Computed values

r2SCAN meta-GGA gives LaDyO3 (100) (space group Pnma, #62) a surface energy per unit area of 1.10 J/m². r2SCAN meta-GGA gives Zn2GaPN4 (space group I-4, #82) a CBM effective mass of 0.29 m_e. PET-OMAD-S (machine-learned potential) predicts that β-MoSi2 (sheared by +5.4% between the [1-100] and [0001] axes) has a strain energy per atom of 15.11 meV/atom and a shearing stress of 6.796 GPa. r2SCAN+rVV10 predicts that a Na4OI2(001)/InGaAs2(100) [zincblende (110)] junction has a separation work of 0.20 J/m², a shortest nearest-neighbor distance across the interface of 3.47 Å and an interface dipole Δ of -0.41 eV. r2SCAN meta-GGA gives Zr on Y's site next to Zr on Y's site in cubic Y2O3 (space group Ia-3) a metastable (2+/1+) level relative to the valence band maximum of 4.09 eV and a metastable (1+/0) level relative to the valence band maximum of 4.04 eV. r2SCAN+U gives RbMnF4 (space group P2_1/c, #14) a CBM effective mass of 8.60 m_e. r2SCAN meta-GGA predicts that Y2Au3Ga2 (space group C2/m, #12) has an elastic stiffness constant C44 of 57.0 GPa, an elastic stiffness constant C55 of 40.6 GPa, an elastic stiffness constant C66 of 54.2 GPa, an elastic stiffness constant C15 of 1.7 GPa, an elastic stiffness constant C25 of -6.2 GPa and an elastic stiffness constant C35 of 6.6 GPa. r2SCAN meta-GGA gives TaCrGaC (space group P-3m1, #164) a Ga 4p orbital occupancy per atom of 2.2, a band center ε_4p − EF of occupied Ga states of -3.25 eV, a C 2p orbital occupancy per atom of 3.3 and a band center ε_2p − EF of occupied C states of -4.79 eV. r2SCAN+U gives Na2Li3FeO4 (space group Pnnm, #58) a mean on-site interatomic force constant (IFC) for Na of 54 N/m, a mean on-site interatomic force constant (IFC) for Li of 91 N/m, a mean on-site interatomic force constant (IFC) for Fe of 375 N/m and a mean on-site interatomic force constant (IFC) for O of 168 N/m. r2SCAN shifted to the HSE06 gap gives TlCrPuO6 (space group P-31c, #163) a refractive index perpendicular to the c axis at 589 nm of 3.31 and a refractive index for 589 nm light polarised parallel to the c-axis of 2.79. r2SCAN+rVV10 predicts that ZrGeTeSe3 (space group Cmc2_1, #36) (300 K) has a median MFP of heat-carrying phonons of 49 nm, a v_median of heat-carrying phonons of 1.8 km/s and a median relaxation time τ of the heat carriers of 24 ps. r2SCAN+rVV10 with HSE06 band edges gives a Nb vacancy in NbSeCl3 (space group P2/c, #13) (at the chemical potential limit most favorable to the defect) an energy of formation for net charge -1 with the electron chemical potential at the VBM of 2.63 eV, an energy of formation for net charge -2 with the electron chemical potential at the VBM of 4.24 eV and an energy of formation for net charge -3 with the electron chemical potential at the VBM of 6.39 eV. r2SCAN meta-GGA gives Tl4WO5 (space group I4/m, #87) an O 2p orbital occupancy per atom of 4.9 and a centroid of the occupied O 2p PDOS (E_VBM = 0) of -2.99 eV. r2SCAN meta-GGA predicts that YNi2Ge3 (space group I4/mmm) (remark: metallic, and in good metals electrons carry most of the heat) has a Pugh's ratio B/G of 1.99, a longitudinal sound velocity of 5.32 km/s, a S-wave velocity VS of 2.92 km/s, a mean sound speed of 3.26 km/s, a Debye temperature of 382 K and a minimum phonon thermal conductivity of 0.96 W m⁻¹ K⁻¹. r2SCAN+rVV10 gives CoTaS4 (space group Cm) a crystal density of 5.55 g/cc and a cohesive energy of 5.10 eV atom⁻¹. HSE06 hybrid DFT predicts that Cs2MoI5Br (space group I4mm, #107) has a computed bandgap energy of 0.00 eV. r2SCAN meta-GGA gives Nb2AlW12 (space group I4/m, #87) (sheared by +4.5% between the [110] and [001] axes) a mean NN distance of 2.687 Å, a min. Nb–1NN distance of 2.707 Å and a longest Nb bond length in the first coordination shell of 3.233 Å. As measured, GaN (P63mc) has a shear modulus of 120 GPa (isotropic average), a Young's modulus of 305 GPa (hexagonal, Voigt average of measured single-crystal stiffnesses), a Poisson's ratio of 0.23 (wurtzite), a C11 of 374 GPa (wurtzite), a C12 of 145 GPa (single crystal, 300 K) and a C13 of 106 GPa (single crystal, 300 K). r2SCAN meta-GGA predicts that wurtzite GaN (space group P63mc) has an isotropic shear modulus of 114 GPa, a tensile modulus (isotropic) of 287 GPa, an orientation-averaged Poisson's ratio of 0.257, an elastic stiffness coefficient c11 of 363 GPa, an elastic stiffness coefficient c12 of 133 GPa and an elastic stiffness coefficient c13 of 95.0 GPa. SevenNet-l3i5 (machine-learned potential) gives LaTiPd2Zn (space group I-4m2, #119) a lowest optical phonon frequency at Γ (imaginary shown as negative) of 68.70 1/cm. r2SCAN meta-GGA predicts that Ba2MoTcO6 (space group I4/mmm, #139) has an average volume per atom of 13.2 Å³/atom. HSE06 hybrid DFT gives a N-for-O substitution in InGaZnO4 (space group P2/m, #10) (ordered alloy) (remark: N_O(+5) may not be converged; N_O(+4) may not be converged) a (5+/4+) level relative to the valence band maximum of 0.19 eV and a (5+/4+) level's depth below the conduction band minimum of 2.79 eV. r2SCAN meta-GGA gives Hg2PbS3 (space group P-3m1, #164) a D(E) averaged from about 0.2 eV below to about 0.2 eV above EF of 0.120 states/eV per atom. r2SCAN+rVV10 predicts that CaI2 (space group P-3m1, #164) has a F_vib including zero-point energy at 50 K of 17 meV/atom, a F_vib including zero-point energy at 100 K of 9 meV/atom, a F_vib including zero-point energy at 200 K of -23 meV/atom, a F_vib including zero-point energy at 298 K of -67 meV/atom, a F_vib including zero-point energy at 600 K of -244 meV/atom and a F_vib including zero-point energy at 1000 K of -539 meV/atom. r2SCAN+rVV10 gives Zn4MnTe5 (space group Cm) an elastic stiffness constant C46 of 5.7 GPa.